When rhombohedral Fe4MgNiO8 (space group R3m) is calculated with r2SCAN+U, the bulk modulus B is 183 GPa.
We ran r²SCAN on orthorhombic B4S7Sr (space group Pmn21) and found that its K/μ is 1.30, its speed of sound (longitudinal) is 6.86 km s⁻¹, its transverse wave speed c_T is 4.23 km s⁻¹, its Debye sound velocity v_D is 4.66 km s⁻¹, its θ_Debye is 549 K and its minimum lattice thermal conductivity κ_min is 1.3 W/(m K).
We ran r2SCAN+rVV10 on rhombohedral bismuth triiodide and found that its electron effective mass m_n* (density of states) is 1.7 m0, its effective density of states at the conduction band edge at 300 K is 5.7e+19 cm^-3, its gap to the next-higher conduction band is 0.08 eV, its effective mass of a hole (m*_h) is 1.9 m0, its hole DOS effective mass is 6.4 m0 and its N_V (300 K) is 4.1e+20 cm^-3.
When cubic O7Sc2Ti2 (space group Fd-3m) is calculated with N12, the heat of formation is -3.11 eV per atom.
When orthorhombic Al5Ba2Zn3 (space group Ibam) is calculated with r²SCAN, the ε_2 at 3 eV excluding the intraband (Drude) term is 16 and the ε_2 at 5 eV excluding the intraband (Drude) term is 4.9.
We ran r²SCAN on monoclinic La2O7SrTe (space group P21/c) and found that its average volume of strontium atoms by Bader partitioning is 17.1 Å^3, its average volume of lanthanum atoms by Bader partitioning is 17.9 Å^3, its average volume of tellurium atoms by Bader partitioning is 8.5 Å^3 and its average volume of oxygen atoms by Bader partitioning is 13.9 Å^3.
We ran r2SCAN+rVV10 on triclinic As8BeCd2Zn (space group P1) and found that its ρ is 5.21 g/cm³, its formation energy ΔE_cp relative to the most competing phases is 53 meV per atom and its cohesive energy is 2.85 eV per atom.
We ran r2SCAN+U on K6Na2MnW6O24·12H2O (space group R-3m) and found that its elastic constant C11 is 60.2 GPa, its elastic constant C12 is 34.4 GPa, its elastic constant C13 is 24.4 GPa, its elastic constant C33 is 48.6 GPa, its elastic constant C44 is 10.6 GPa and its elastic constant C14 is 2.4 GPa.
We ran r2SCANh on monoclinic MgO2V (space group C2/m) and found that its maximum local moment m_max is 2.13 Bohr magnetons and its magnetisation μ_0M is 0.00 T.
We ran r2SCAN+U on pyrochlore F6Hg2Mn2S and found that its volume per atom is 15.2 Å³/atom. Measurements on it find a volume of 14.94 Å³/atom (diffraction).
When cubic Al2NY6 (space group Fm-3m) is calculated with r²SCAN, the electronic DOS at the Fermi energy is 0.84 per eV per atom.
We ran HSE on cubic Cr7Ge (space group Pm-3) (+2% biaxial strain in the (111) plane, other dimensions held) and found that its electronic DOS in a window of about ±0.2 eV centered on the Fermi energy is 0.472 states/eV per atom, its strain energy is 15.83 meV per atom and its average in-plane normal stress (+ tensile, − compressive) is 10.57 GPa.